First-principles data

α-Sn (Fd-3m), +0.8% uniaxial strain along [001]; PBEsol; volume per atom 35 A^3/atom; vs experimental value: unstrained Sn (Fd-3m): volume 34.19 Å³/atom (diffraction)